At the GW (G0W0 from PBEsol) level, the (110) surface of B2CS in I-42d (7.3 Å film) shows a theoretical band gap of 1.76 eV.

According to HSEsol, monoclinic Pt3Si has a theoretical band gap of 0.00 eV.

At the LDA level, Ba2Au3Ge in Imm2, No. 44 shows a theoretical band gap of 0.00 eV.

According to r2SCAN+SOC, B2 RuAl in Pm-3m (+1.5% biaxial strain in the (110) plane, other dimensions held) has a theoretical band gap of 0.00 eV. In experiments on unstrained RuAl (Pm-3m), the band gap is 0 eV (metallic, no gap).

According to r2SCAN0, Cs2Hg3S4 in Ibam has a theoretical band gap of 3.81 eV. When it is measured, the band gap is 2.81 eV (direct).

At the HSE06 level, CaMg2(PO4)2 in P-3, No. 147 shows a theoretical band gap of 6.82 eV.

According to GW (G0W0 from r2SCAN), NaLiAu2F8 in C2/m, No. 12 (+2.4% biaxial strain in the (001) plane) has a theoretical band gap of 6.72 eV.

At the HSE06+D3 level, GeSbS in Pnna, No. 52 shows a theoretical band gap of 1.81 eV.

At the HSE06 level, Ga2InPAs2 in P3m1, No. 156 (-3% biaxial strain in the (0001) plane) shows a theoretical band gap of 1.02 eV.

At the LAK level, Nb3B4 in Immm, No. 71 (+2% biaxial strain in the (100) plane) shows a theoretical band gap of 0.00 eV. When unstrained Nb3B4 (Immm) is measured, the band gap is 0 eV (metallic, no gap).

According to r2SCAN+rVV10, C27H20Br2O3 in P1, No. 1 has a theoretical band gap of 2.80 eV.

At the HSE06 level, CsH5I2O6F4 in P21/c, No. 14 shows a theoretical band gap of 5.44 eV.